First-principles data

NpIr2Si2 (P4/nmm) by HSE (remark: not the ground state) → average volume per atom 16.7 Å^3/atom
NbS2 (P63/mmc, no. 194), -3% uniaxial strain along [11-20] by GFN1-xTB (tight binding) (remark: doubtful: it relaxed to a cell whose proportions differ from the given one's by over 8%) → average volume per atom 15.3 Å^3/atom
Zr5Au3 (P4/mmm) by MACE-MPA-0 (machine-learned potential) → average volume per atom 20.9 Å^3/atom
HfSe2 (Pca21, no. 29) by TPSS → average volume per atom 22.8 Å^3/atom
Ir2V (I41/amd, no. 141) by MACE-MPA-0 (machine-learned potential) → average volume per atom 14.1 Å^3/atom
ponomarevite (Cu4K4OCl10) by r2SCAN+U → average volume per atom 24.9 Å^3/atom [experiment: volume = 25.00 Å³/atom (diffraction)]
ZrSHCl (R3m), -2.4% uniaxial strain along [1-100] by r2SCAN+D3(BJ) → average volume per atom 16.7 Å^3/atom
Zr3C2N (P-3m1, no. 164) by r²SCAN → average volume per atom 12.8 Å^3/atom
Sn2SrCs2Se2S2 (C2/m, no. 12) by HSE → average volume per atom 34.5 Å^3/atom
Ga5AlP2As4 (C2/m, no. 12) by GGA-PBEsol → average volume per atom 17.9 Å^3/atom
ZnRhRuTi (P4mm, no. 99) by r²SCAN → average volume per atom 13.9 Å^3/atom
AlTiSc (P63/mmc, no. 194) by r²SCAN → average volume per atom 18.9 Å^3/atom
MoxW1−xS2 (x = 0.359) (R3m, no. 160), chemically disordered alloy by r2SCAN+rVV10 → average volume per atom 18.1 Å^3/atom
RbCsNa2SeS (Imm2) by rev-vdW-DF2 → average volume per atom 30.4 Å^3/atom
Am2Mn2RaO7 (I4/mmm, no. 139) by r2SCAN+U → average volume per atom 13.2 Å^3/atom
ordered CsYS1.5Te0.5 (P3m1, no. 156) by r²SCAN → average volume per atom 31.4 Å^3/atom
CuAg2Mg (I4/mmm, no. 139), -2.4% biaxial strain in the (110) plane by EAM (force field) → average volume per atom 16.7 Å^3/atom
Sr2HgBr6 (P21/c) by r2SCAN+rVV10 → average volume per atom 30.3 Å^3/atom
Bi2BaO4 (C2/m, no. 12), at 1.5 GPa by MACE-MPA-0+D3(BJ) (machine-learned potential) → average volume per atom 18.6 Å^3/atom
Nb5TiC6 (C2/m, no. 12) by r²SCAN → average volume per atom 11.1 Å^3/atom
TlPd2Ac (Pmma, no. 51) by r²SCAN → average volume per atom 23.9 Å^3/atom
rhombohedral TiBaO3, +0.8% biaxial strain in the (0001) plane by GGA-PBEsol → average volume per atom 12.9 Å^3/atom [experiment: unstrained TiBaO3 (R3m): volume = 12.83 Å³/atom (diffraction)]
CaxTm1−xNi2Ge2 (x = 0.5) (I4/mmm, no. 139), chemically disordered alloy by r²SCAN → average volume per atom 15.9 Å^3/atom
AgRuV2 (P4/mmm, no. 123) by r²SCAN → average volume per atom 14.6 Å^3/atom
TaSi (P-6m2) by DFT-LDA → average volume per atom 15.5 Å^3/atom
γ-Si3N4 by r²SCAN → average volume per atom 8.2 Å^3/atom [experiment: Si3N4 (P63/m): volume = 10.39 Å³/atom (200 K, diffraction)]
ordered K1.5Rb1.5H2Br (C2, no. 5) by PET-MAD-S 1.6 (machine-learned potential) → average volume per atom 30.2 Å^3/atom
CoRh2W (Ama2, no. 40) by r²SCAN (remark: doubtful) → average volume per atom 13.4 Å^3/atom
Na2LaAlS4 (I-42m) by r²SCAN → average volume per atom 23.2 Å^3/atom
La2RbCl8 (Cmmm, no. 65) by r2SCAN+rVV10 → average volume per atom 29.4 Å^3/atom
Zn3Hg3SeTe5 (P3m1, no. 156), at 1.5 GPa by HSE → average volume per atom 30.2 Å^3/atom
AlAsSSe3 (P1, no. 1), +0.8% uniaxial strain along [010] by PET-MAD-S 1.6 (machine-learned potential) → average volume per atom 27.0 Å^3/atom